| compound | symmetry | system | functional | remark | γ$_{el}$ [mJ/(mol K²)] | expt. |
|---|---|---|---|---|---|---|
| titanium vanadium tantalum germanide (TiV$_{2}$Ta$_{3}$Ge$_{3}$) | Amm2 | - | PBEsol+DMFT | - | 44.199 | - |
| IrNi$_{6}$Cu intermetallic | P4/mmm | - | PBEsol+DMFT | - | 42.024 | - |
| CrIr3 | Pm-3m | - | PBEsol+DMFT | - | 18.040 | - |
| Ti3GaO | Cmcm | - | PBEsol+DMFT | - | 11.185 | - |
| Y2RuNiZn | Imm2 | +1% biaxial strain in the (001) plane | PBEsol+DMFT | - | 9.860 | - |
| cobalt aluminum silicide (Co$_{2}$AlSi) | - | (110)-oriented film, slab thickness of about 8 Å, indexed in the ordered cell, Al atoms nearest the surface replaced with Zn | PBEsol+DMFT | - | 17.320 | - |
| TaVMo$_{2}$S$_{6}$Se$_{2}$ | Pm | - | PBEsol+DMFT | - | 24.56 | - |
| CoNi$_{2}$Zn intermetallic | I4/mmm | (100) facet, 3.5 Å thick film | PBEsol+DMFT | - | 142.48 | - |
| cobalt copper oxide (CoCuO$_{3}$) | C2/m | - | PBEsol+DMFT | - | 22.695 | - |
| Zr$_{6}$FeNi intermetallic | I4/mmm | - | PBEsol+DMFT | - | 29.504 | - |
| HfNbCSb | P-3m1 | - | PBEsol+DMFT | - | 4.768 | - |
| Co$_{4}$PtAl$_{5}$ intermetallic | P4/mmm | - | PBEsol+DMFT | - | 8.70 | - |
| samarium cobalt germanide (SmCoGe) | P4/nmm | - | PBEsol+DMFT | - | 10.068 | - |
| titanium silicide (Ti$_{3}$Si) | Fm-3m | - | PBEsol+DMFT | - | 32.696 | - |
| Mg$_{2}$Ni intermetallic | C2/m | - | PBEsol+DMFT | - | 3.792 | - |
| ordered W$_{0.25}$Mo$_{0.75}$SSe$_{0.5}$Te$_{0.5}$ | P3m1 | - | PBEsol+DMFT | - | 0.288 | - |
| niobium digermanide (NbGe2) | I4/mmm | - | PBEsol+DMFT | - | 2.298 | NbGe2 (P6222): Sommerfeld coefficient = 7.35 mJ/(mol K²) (by heat capacity, on a single crystal) |
| MoVS$_{3}$Te | P3m1 | - | PBEsol+DMFT | - | 28.872 | - |
| FeS$_{2}$I | C2/m | ε$_{biax}$ = +3% in the (001) plane | PBEsol+DMFT | - | 13.152 | - |
| LaCoAs2 | P4/nmm | (101) surface, 10.9 Å film | PBEsol+DMFT | - | 8.364 | - |
| scandium manganese silver carbide (Sc$_{2}$MnAgC) | P4/mmm | - | PBEsol+DMFT | not the ground state | 60.25 | - |
| LiSc$_{4}$Ru$_{2}$ intermetallic | R-3m | - | PBEsol+DMFT | - | 13.895 | - |
| Ta$_{2}$Mo intermetallic | Fmmm | - | PBEsol+DMFT | - | 6.411 | - |
| CoPt2Ni3 | Cm | - | PBEsol+DMFT | - | 124.56 | - |